Calculated properties

## Ca₂Cu₅Ga₅ (space group Pmmm)
DFT-r2SCAN results
E_hull: 52 meV per atom
cohesive energy per atom: 3.44 eV atom⁻¹
density of states at the Fermi level: 0.32 per eV per atom
γ_band: 9.0 mJ/(mol K²)
theoretical density: 6.33 g/cc

## Hf2ZrTaCo8 (space group R3m)
DFT-r2SCAN results
E_hull: 63 meV per atom
cohesive energy per atom: 5.54 eV atom⁻¹
density of states at the Fermi level: 0.64 per eV per atom
γ_band: 18.0 mJ/(mol K²)
theoretical density: 11.29 g/cc
formation energy per atom including spin-orbit coupling: -0.199 eV atom⁻¹

## LaPtAgAl₂ (space group P4/nmm)
DFT-r2SCAN results
E_hull: 3 meV per atom
cohesive energy per atom: 4.77 eV atom⁻¹
density of states at the Fermi level: 0.61 per eV per atom
γ_band: 7.25 mJ/(mol K²)
theoretical density: 8.06 g/cc
formation energy per atom including spin-orbit coupling: -0.830 eV atom⁻¹

## NaBC (space group P6₃/mmc)
first-order quasi-harmonic phonons in HSE06 (with r2SCAN's k-mesh correction) results
HSE06 bulk modulus (Reuss average) at 300 K: 123.4 GPa
HSE06 mean CLTE, 300 K to 1000 K: 10.8 ppm/K
αL (directional avg., 300 K, HSE06): 8.5 ppm/K
average Grüneisen parameter at 300 K (HSE06): 1.26
constant-pressure heat capacity Cp at 300 K (HSE06): 44.4 J/(mol K)
HSE06 thermal pressure coefficient at 300 K: 3.19 MPa/K

## BaAgIn₂ (space group R-3m)
DFT-r2SCAN results
E_hull: 87 meV per atom
cohesive energy per atom: 2.83 eV atom⁻¹
density of states at the Fermi level: 0.62 per eV per atom
γ_band: 5.84 mJ/(mol K²)
theoretical density: 6.33 g/cc

## ZrNbAl₂Ga₂ (space group Imm2)
PBEsol+DMFT results
electronic specific heat coefficient: 4.926 mJ/(mol K²)

## Ba₂YAlS₅ (space group Cmc2₁)
r2SCAN+rVV10 results
molar heat capacity at constant volume at 50 K: 59.4 J/(mol K)
molar heat capacity at constant volume at 100 K: 126.9 J/(mol K)
molar heat capacity at constant volume at 200 K: 186.3 J/(mol K)
molar heat capacity at constant volume at 298 K: 205.2 J/(mol K)
molar heat capacity at constant volume at 600 K: 219.6 J/(mol K)
molar heat capacity at constant volume at 1000 K: 222.3 J/(mol K)

## Mg₂Pd₃Bi₂ (space group R3m)
DFT-r2SCAN results
E_hull: 40 meV per atom
cohesive energy per atom: 3.36 eV atom⁻¹
density of states at the Fermi level: 0.37 per eV per atom
γ_band: 6.09 mJ/(mol K²)
theoretical density: 9.26 g/cc
formation energy per atom including spin-orbit coupling: -0.420 eV atom⁻¹

## NbW4Mo (space group C2/m), (100) surface, 7.8 Å film
PBEsol+DMFT results
electronic specific heat coefficient: 11.052 mJ/(mol K²)

## ZrGaAl (space group Pnma)
DFT-r2SCAN results
E_hull: 0.0 meV per atom
cohesive energy per atom: 4.68 eV atom⁻¹
density of states at the Fermi level: 0.17 per eV per atom
γ_band: 1.20 mJ/(mol K²)
theoretical density: 5.91 g/cc

## CaLa₂Al₉ (space group R-3m)
DFT-r2SCAN results
E_hull: 66 meV per atom
cohesive energy per atom: 3.87 eV atom⁻¹
density of states at the Fermi level: 0.51 per eV per atom
γ_band: 14.5 mJ/(mol K²)
theoretical density: 3.69 g/cc

## VTe₃ (space group P2₁/m), 2D slab, 2 layers
PBEsol+DMFT results
electronic specific heat coefficient: 20.812 mJ/(mol K²)

## antifluorite dimagnesium silicide (Mg2Si)
DFT-r2SCAN results
vibrational entropy S_vib at T = 50 K: 2.7 J/(mol K)
vibrational entropy S_vib at T = 100 K: 16.5 J/(mol K)
vibrational entropy S_vib at T = 200 K: 49.5 J/(mol K)
vibrational entropy S_vib at T = 298 K: 74.7 J/(mol K)
vibrational entropy S_vib at T = 600 K: 124.2 J/(mol K)
vibrational entropy S_vib at T = 1000 K: 161.7 J/(mol K)
experiment: standard entropy 18 cal/(mol K) (298 K)

## Sc8Ge3PS4 (space group R-3m)
DFT-r2SCAN results
E_hull: 13 meV per atom
cohesive energy per atom: 5.33 eV atom⁻¹
density of states at the Fermi level: 0.20 per eV per atom
γ_band: 7.5 mJ/(mol K²)
theoretical density: 3.98 g/cc

## Cr₄Rh₇Pt (space group P-1)
DFT-r2SCAN results
E_hull: 83 meV per atom
cohesive energy per atom: 4.93 eV atom⁻¹
density of states at the Fermi level: 0.85 per eV per atom
γ_band: 24.0 mJ/(mol K²)
theoretical density: 11.31 g/cc
formation energy per atom including spin-orbit coupling: -0.124 eV atom⁻¹

## Sr₂Pt₄Al₃ (space group Cmce)
DFT-r2SCAN results
E_hull: 71 meV per atom
cohesive energy per atom: 5.12 eV atom⁻¹
density of states at the Fermi level: 0.37 per eV per atom
γ_band: 7.92 mJ/(mol K²)
theoretical density: 10.06 g/cc
formation energy per atom including spin-orbit coupling: -0.965 eV atom⁻¹

## YbPtAs (space group P6₃/mmc)
DFT-r2SCAN results
E_hull: 0.0 meV per atom
cohesive energy per atom: 4.75 eV atom⁻¹
density of states at the Fermi level: 1.39 per eV per atom
γ_band: 9.81 mJ/(mol K²)
theoretical density: 11.98 g/cc
formation energy per atom including spin-orbit coupling: -1.219 eV atom⁻¹

## LaSnTaO6 (space group P21/c)
PET-MAD, harmonic, on a structure that the potential relaxed and DFT didn't results
upper-to-lower edge frequency ratio of the lowest phonon band gap (machine-learning potential, 1 if no gap): 1.01
EZP (ML potential): 63.4 meV per atom
MLIP vibrational entropy S_vib at 298 K: 184.5 J/(mol K)

## HfMo2O (space group Cmmm)
PBEsol+DMFT results
electronic specific heat coefficient: 7.176 mJ/(mol K²)

## NiCo₆Ge (space group P-6m2)
PBEsol+DMFT results
electronic specific heat coefficient: 85.68 mJ/(mol K²)

## Sr₂Nb₅O₉ (space group P4/mmm), temperature: 300
PET-MAD, anharmonic (SCPH), at 300 K, on a structure that the potential relaxed and DFT didn't results
SCPH atomic volume at 300 K using a machine learning interatomic potential: 13.10 A^3/atom
vibrational entropy at 300 K from SCPH with a machine-learning potential: 368 J/(mol K)
experiment: volume 12.91 Å³/atom (293 K, diffraction)

## NiZrGeAs (space group P4/nmm)
PBEsol+DMFT results
electronic specific heat coefficient: 8.568 mJ/(mol K²)

## Ti₂Pt₆B (space group Fm-3m), on the lattice of Ti2Co6B
PBEsol+DMFT results
electronic specific heat coefficient: 27.153 mJ/(mol K²)

## GaAl₂PAs₂ (space group Imm2)
DFT-r2SCAN results
wavenumber of the lowest-lying optical phonon at the Brillouin zone centre (negative if imaginary): 101.5 cm-1
direction-averaged CLTE at 300 K: 4.590 ppm/K
Gruneisen gamma at 300 K: 0.666
Cp (300 K): 131.52 J/(mol K)
entropy S at T = 298.15 K: 157.50 J/(mol K)

## Y2BiTe (space group R-3m)
r2SCAN+rVV10 results
E_hull: 8 meV per atom
cohesive energy per atom: 4.80 eV atom⁻¹
density of states at the Fermi level: 0.40 per eV per atom
γ_band: 3.76 mJ/(mol K²)
theoretical density: 7.10 g/cc
formation energy per atom including spin-orbit coupling: -1.349 eV atom⁻¹

## LaY₂Ni₉ (space group R-3m)
DFT-r2SCAN results
E_hull: 5 meV per atom
cohesive energy per atom: 4.82 eV atom⁻¹
density of states at the Fermi level: 0.81 per eV per atom
γ_band: 22.9 mJ/(mol K²)
theoretical density: 8.09 g/cc

## La2NiIn (space group P4/mmm)
DFT-r2SCAN results
E_hull: 85 meV per atom
cohesive energy per atom: 4.12 eV atom⁻¹
density of states at the Fermi level: 0.68 per eV per atom
γ_band: 6.44 mJ/(mol K²)
theoretical density: 7.13 g/cc

## Rh₅Pd (space group Cmmm)
DFT-r2SCAN results
E_hull: 57 meV per atom
cohesive energy per atom: 5.16 eV atom⁻¹
density of states at the Fermi level: 1.45 per eV per atom
γ_band: 20.58 mJ/(mol K²)
theoretical density: 12.35 g/cc

## Y₂PdCu₃Ga₄ (space group P-4m2)
DFT-r2SCAN results
E_hull: 21 meV per atom
cohesive energy per atom: 4.11 eV atom⁻¹
density of states at the Fermi level: 0.47 per eV per atom
γ_band: 11.2 mJ/(mol K²)
theoretical density: 7.31 g/cc

## In₂Se (diindium selenide) (space group I4₁/amd)
r2SCAN+rVV10 results
E_hull: 59 meV per atom
cohesive energy per atom: 3.04 eV atom⁻¹
density of states at the Fermi level: 0.22 per eV per atom
γ_band: 1.59 mJ/(mol K²)
theoretical density: 6.92 g/cc
experiment: In2Se (phase not stated): density 6.17 g/cm³

## Ba2Au2Sn (space group C2/c)
DFT-r2SCAN results
E_hull: 38 meV per atom
cohesive energy per atom: 3.63 eV atom⁻¹
density of states at the Fermi level: 0.20 per eV per atom
γ_band: 2.30 mJ/(mol K²)
theoretical density: 8.64 g/cc
formation energy per atom including spin-orbit coupling: -0.787 eV atom⁻¹

## Ca₂NiSbO₆ (space group P2₁/m)
r2SCAN+U results
E_hull: 58 meV per atom
density of states at the Fermi level: 0.05 per eV per atom
γ_band: 1.1 mJ/(mol K²)
theoretical density: 5.15 g/cc
formation energy per atom including spin-orbit coupling: -2.210 eV atom⁻¹